DFT results

compound & space group & case & theory & remark & result & experimental value \\
\hline
La6Ru2IrAu & R3, #146 & - & r2SCAN meta-GGA & - & interband ε2 (3 eV) 13; interband ε2 (5 eV) 6.6 & - \\
Cu2HgSnS4 & I-42m & -4.5% uniaxial strain along [100], other dimensions held & HSE06 hybrid DFT & - & theoretical band gap 0.9 eV & unstrained Cu2HgSnS4 (I-42m): band gap 0.83 eV (powder, UV/Vis/NIR diffuse reflectance) \\
Ba2NiCu & R3m, #160 & - & r²SCAN+rVV10 & - & shear modulus 6.0 GPa; Young's modulus 16.1 GPa; Poisson ratio 0.35; density 4.93 g/cm³; hydrostatic bulk modulus 17.4 GPa; universal anisotropy index 10 & - \\
chromic fluoride & R-3c, #167 & - & r²SCAN+U & without LO-TO splitting & top optical phonon 643 cm⁻¹ & - \\
LiAg3F4 & Pmn2_1, #31 & - & r2SCAN meta-GGA & - & mean Bader charge (Li) 0.91 e; mean Bader charge (Ag) 0.73 e; mean Bader charge (F) -0.77 e & - \\
C9H5N3 & P2_1/c, #14 & substitutional S impurity at the N site (S_{N}), site 4e at 0.38 0.67 0.72 & HSE06 hybrid DFT & - & transition level above valence band (+1/0) 1.17 eV; transition level below conduction band (+1/0) 1.95 eV & - \\
black P & Cmce & Ge on P's site, in the growth that favours it most & r²SCAN+rVV10 with HSE06 band edges & - & formation energy with Fermi level in mid gap 0.46 eV & - \\
Y3Ni2Rh7 & R-3m, #166 & - & r2SCAN meta-GGA & - & unscreened plasma energy of free electrons 3.47 eV; least unscreened plasma energy over polarisations 3.18 eV; lowest plasmon 9.92 eV; plasmonic quality −ε1/ε2 at 633 nm 0.43; sunlight absorbed by an opaque piece 32 %; daylight through a 10 nm film 18 % & - \\
K2BaBiH & P4/mmm, #123 & - & r²SCAN+rVV10 shifted to the HSE06 gap & - & refractive index at 589 nm (across c) 3.30; refractive index at 589 nm (along c) 2.92 & - \\
BaRh2Ge4S6 & Pbca, #61 & H interstitial defect (H_{i}), in the growth that favours it most & r²SCAN with HSE06 band edges & further charges may be stable & formation energy with Fermi level in mid gap 1.34 eV & - \\
RbKRuCl6 & P312, #149 & - & r²SCAN+rVV10 & - & electron density of states mass 12 m_e; effective density of conduction states at 300 K 9.8e+20 per cm³; distance to the next conduction band of its spin 0.03 eV; hole mass 21 m_e; hole density of states mass 9.2 m_e; effective density of valence states at 300 K 7e+20 per cm³ & - \\
TaNb4Au & P2/m, #10 & - & r2SCAN meta-GGA & - & field gradient Vzz (Ta) -5.16 ×10²¹ V/m²; field gradient's asymmetry (Ta) 0.06; quadrupole coupling size (Ta) 395 MHz; highest NQR line (Ta) 84.7 MHz & - \\